crystal of CuBr grown at anion share 1 and a temperature of 100 °C, with lithium doping of 10^16 per cm³
functional: HSE (33% exact exchange) defect energies in mass action
remark: an upper limit
log10 of the compensating charge density in e/cm³: 12

Sc2Ni12P7 (No. 174)
functional: r2SCAN meta-GGA
imaginary part of the interband dielectric function averaged over 800–2500 nm: 40.4
mean absorption cross section per unit volume of a small sphere in water at wavelengths from 700 to 1350 nm: 6.1 μm² per μm³
mean absorption cross section per unit volume of a small sphere in water at wavelengths from 400 to 700 nm: 16.8 μm² per μm³

NaLiZnO2 (P3m1)
functional: r2SCAN meta-GGA
net spin moment: 0.00 μB per atom

Zr4MoSi3 (No. 140)
functional: r2SCAN meta-GGA
volume per atom: 17.8 Å³/atom

zinc-blende AlAs (F-43m), +0.5% uniaxial strain along [001]
functional: PBE+D3(BJ)
volume per atom: 22.9 Å³/atom
lab value: unstrained AlAs (F-43m): volume 22.67 Å³/atom (diffraction)

K2SiO3 (No. 63)
functional: r2SCAN+rVV10
enthalpy of formation: -2.56 eV/atom
lab value: K2SiO3 (phase not stated): formation enthalpy -1548.1 kJ/mol, or -2.6741 eV/atom (single crystal, 298.15 K, HF solution calorimetry)

RhPd2H2 (No. 139)
functional: r2SCAN meta-GGA
ρ: 10.74 g cm⁻³
ΔE vs. competing phases: 125 meV atom⁻¹
atomization energy per atom: 3.62 eV/atom
N(EF): 0.57 per eV per atom

NaAgP2S6 (No. 1)
functional: HSE06 hybrid DFT
net spin moment: 0.00 μB per atom

LiIrAl2 (No. 225), (331) face
functional: DFT (PBE)
surface formation energy: 1.38 J/m^2

CsCdSb (No. 194)
functional: HSE06 hybrid DFT
theoretical band gap Eg: 0.75 eV

LiNiAl5 (No. 123)
functional: r2SCAN meta-GGA
enthalpy of formation: -0.29 eV/atom

LuMgCo2B8 (No. 38)
functional: r2SCAN meta-GGA
remark: the magnetic order is undecided
maximum local moment m_max: 0.36 μB
saturation magnetization: 0.09 T
absolute spin polarisation at the Fermi level: 16 %
energy gain of the FM state over the most stable alternative spin configuration: 0.0 meV per magnetic atom